CuIn$_{2}$Se$_{3}$I [Cm] / r2SCAN+rVV10 / hole mass along the b-axis: 0.34 mₑ / hole effective mass m$_{h}$* at 4° from [001]: 1.6 mₑ / hole mass 4° off the bc-plane normal: 27 mₑ
Hf$_{2}$Fe$_{7}$ [C2/m] / r²SCAN / magnetization: 1.48 T / spin polarization ratio at the Fermi level: -14 %
Sc2Mn4Ni3C3 [C2/c] / r²SCAN / net magnetization: 0.00 Bohr magnetons per atom
WNi$_{9}$Zn$_{2}$ [P4/mmm] / r²SCAN / DOS(E$_{F}$): 0.47 per eV per atom
CoAgSn$_{4}$ [P4/mmm], constrained to the CoCuSn$_{4}$ lattice / HSE / minimum optical phonon frequency ω$_{min}$ at the Γ point (imaginary modes negative): 74.15 cm⁻¹
HfTiRuRh [F-43m] / r²SCAN / bulk modulus B: 205 GPa
C$_{20}$H$_{16}$Br$_{2}$ [P-1], (001) biaxial strain, ε = +1.6% / r2SCAN+rVV10 / atomic volume: 10.4 Å³ per atom [measured: unstrained C20H16Br2 (P-1): volume = 10.60 Å³/atom (133 K, diffraction)]
BaPtGe [P2$_{1}$3], positive charge carriers (holes) / HSE06 with spin–orbit coupling / maximum S²σ/τ at 300 K: 0.55 ×10¹⁰ W/(m K² s) / maximum S²σ/τ at 600 K: 2.1 ×10¹⁰ W/(m K² s) / maximum S²σ/τ at 900 K: 4.6 ×10¹⁰ W/(m K² s)
Pnna GeAsSe(001) on P-421m AgYTe2(001) / r2SCAN+rVV10 / work of interfacial separation: 0.30 J/m² / smallest cross-interface atomic separation: 3.23 angstrom / interfacial dipole shift: -0.16 eV
ordered Ba$_{0.5}$Ca$_{1.5}$Ni [C2/m] / r2SCAN+rVV10 / Bader partial charge averaged over Ba sites: 0.76 e / Bader partial charge averaged over Ca sites: 0.82 e / Bader partial charge averaged over Ni sites: -1.61 e
Ga$_{7}$P$_{4}$Sb$_{3}$ [R3m], (11-20) biaxial strain, ε = +0.75% / r²SCAN / strain-induced change in total energy: 1.028 meV per atom / mean in-plane normal stress in the tension-positive convention: 1.062 GPa
OF$_{2}$ [I4$_{1}$/amd], at 1 GPa / mTASK / computed band gap: 5.00 eV
Cu$_{2}$MnSnTe$_{4}$ [I-42m] / r2SCAN+rVV10 / avg. Bader vol. (Cu): 17.0 Å3 / avg. Bader vol. (Mn): 17.3 Å3 / avg. Bader vol. (Sn): 26.3 Å3 / avg. Bader vol. (Te): 38.4 Å3
Mn$_{3}$Co$_{3}$Sb$_{4}$Te$_{2}$ [P-3m1] / r²SCAN / bulk modulus B: 75 GPa
Hf$_{2}$AsS$_{2}$ [R-3m] / r2SCAN+rVV10 / imaginary dielectric function ε$_{2}$ (interband only) at 0.5 eV: 0.00 / imaginary dielectric function ε$_{2}$ (interband only) at 0.75 eV: 0.65 / imaginary dielectric function ε$_{2}$ (interband only) at 1 eV: 4.3 / imaginary dielectric function ε$_{2}$ (interband only) at 1.25 eV: 15 / imaginary dielectric function ε$_{2}$ (interband only) at 1.5 eV: 17 / imaginary dielectric function ε$_{2}$ (interband only) at 2 eV: 7.0
Sn (100)/SnO$_{2}$ (110) / r2SCAN+rVV10 / metal–substrate distance: 2.03 angstrom